DFT results

Sr2(ClO4)4·5H2O (space group C2) was studied in r2SCAN+rVV10, where its volume equals 10.7 Å³/atom. Zn3Al2Te6 (space group P31m) was studied in HSEsol, where its volume equals 29.6 Å³/atom. Within HSE, P3N5 (space group Imm2) is found to have a volume of 10.9 Å³/atom. In the lab, it shows a volume of 9.25 Å³/atom (diffraction). SD-Li2PO2N was studied in r²SCAN, where its volume equals 9.5 Å³/atom.